r2SCAN+rVV10 predicts that LiGa2Br6Cl [P21] has a compression modulus of 10 GPa.
PET-OMAD-S (machine-learned potential) predicts that Li4Zn4As3P [P-43m] has a compression modulus of 61 GPa.
PET-OMat-S (machine-learned potential) predicts that CoCu4 [R-3m] has a compression modulus of 151 GPa.
GGA-PBEsol gives Mg$_3$BPb [Pm$\bar{3}$m, no. 221] a compression modulus of 54 GPa.
r²SCAN predicts that NaTaF$_6$ [R$\bar{3}$, no. 148] has a compression modulus of 4 GPa. Experiment gives NaTaF6 (Fm-3m) a bulk modulus of 14.47 GPa (high-pressure powder diffraction).
r²SCAN gives ThPdPb [P$\bar{6}$2m, no. 189] a compression modulus of 101 GPa.
PET-OMAD-S (machine-learned potential) predicts that NaCl-type LuN has a compression modulus of 154 GPa.
r²SCAN gives Pd2Sn [Pnma] a compression modulus of 143 GPa.
r2SCAN+rVV10 gives LaCuOSe [P4/nmm, no. 129] a compression modulus of 87 GPa.
GGA-PBEsol predicts that YAl$_2$ [Fd$\bar{3}$m, no. 227] has a compression modulus of 84 GPa. In the lab, it shows a bulk modulus of 80 GPa.
PET-OMAD-S (machine-learned potential) gives NbSiC$_2$ [P$\bar{4}$m2, no. 115] a compression modulus of 199 GPa.
SevenNet-0 (machine-learned potential) gives TaC [F$\bar{4}$3m, no. 216] (at 3 GPa) a compression modulus of 231 GPa. As measured, TaC (Fm-3m) at ambient pressure has a bulk modulus of 330 GPa (298 K, isothermal).
r²SCAN predicts that HfMoN [P3m1, no. 156] has a compression modulus of 237 GPa.
PET-MAD-S 1.6 (machine-learned potential) gives WV$_2$ [Fd$\bar{3}$m, no. 227] a compression modulus of 205 GPa.
GGA-PBEsol gives NaAgBr$_2$ [P4/mmm, no. 123] a compression modulus of 36 GPa.
SevenNet-0 (machine-learned potential) gives Sn2PbSi2 [R3m] a compression modulus of 48 GPa.